Simulation summary

According to r2SCAN, distrontium titanate in P4/mmm, No. 123 has a high-frequency dielectric constant ε_∞ (r2SCAN) of 4.62. Measurements on Sr2TiO4 (I4/mmm) find an electronic permittivity of 4.5 (powder, infrared reflectivity fit).